First-principles data

formula; symmetry; system; method; magnetic-ion contribution to the states at the poorer edge of the DMFT gap (0 if there is no gap or a wide band sets it) [%]; electronic heat capacity coefficient by DMFT [mJ/(mol K²)]; measured
Ti5Mn4; P-31m; double counting: fixed, bands: pbesol, kelvin: 600; PBEsol+DMFT at 600 K with a fixed double counting; 0.00; 30.6; -
tetragonal In1 Sn2 V9; P4/mmm, no. 123; -; PBEsol+DMFT at 600 K with a fixed double counting; 0.00; 41; -
Ti2NbCr3Si3; Amm2; double counting: fixed, bands: r2scan, kelvin: 600; r2SCAN+DMFT at 600 K with a fixed double counting; 0.00; 42.3; -
monoclinic Ga1 La2 Ni1; P21/m, no. 11; -; r2SCAN+DMFT at 600 K with a fixed double counting; 0.00; 7.16; -
rhombohedral C5 Mo1 Ti4; R-3m, no. 166; -; r2SCAN+DMFT at 600 K with a fixed double counting; 0.00; 4.85; -
monoclinic Co5 Ge3; C2/c, no. 15; -; r2SCAN+DMFT at 600 K with a fixed double counting; 0.00; 25.6; -
MnP-type NiSi; Pnma; -; PBEsol+DMFT at 600 K with a fixed double counting; 0.00; 1.2; Sommerfeld coefficient 1.73 mJ/(mol K²)
tetragonal In1 Nb2 Sn1 V4; P4/mmm, no. 123; double counting: fixed, bands: pbesol, kelvin: 600; PBEsol+DMFT at 600 K with a fixed double counting; 0.00; 43.2; -
Co5Pt7; Cm; -; PBEsol+DMFT at 600 K with a fixed double counting; 0.00; 241; -
tetragonal Ir1 Os1 Ti3; I4mm, no. 107; double counting: fixed, bands: r2scan, kelvin: 600; r2SCAN+DMFT at 600 K with a fixed double counting; 0.00; 4.5; -
cubic Fe4 Sb4 Ta1 Ti3; P-43m, no. 215; double counting: fixed, bands: pbesol, kelvin: 600; PBEsol+DMFT at 600 K with a fixed double counting; 0.00; 95; -
rhombohedral Ca2 Cu12 Ni5; R-3m, no. 166; -; r2SCAN+DMFT at 600 K with a fixed double counting; 0.00; 23.4; -
rhombohedral Al8 Cu1 Fe6 Pd1; R3m, no. 160; -; r2SCAN+DMFT at 600 K with a fixed double counting; 0.00; 42; -
monoclinic Co1 Ni3 Si4; Pm, no. 6; double counting: fixed, bands: r2scan, kelvin: 600; r2SCAN+DMFT at 600 K with a fixed double counting; 0.00; 4.8; -
tetragonal Ba1 Co2 Ge2; I4/mmm, no. 139; -; r2SCAN+DMFT at 600 K with a fixed double counting; 0.00; 10.05; -
cubic C1 Fe2 Mn1 V3; Fd-3m, no. 227; double counting: fixed, bands: pbesol, kelvin: 600; PBEsol+DMFT at 600 K with a fixed double counting; 0.00; 17.5; -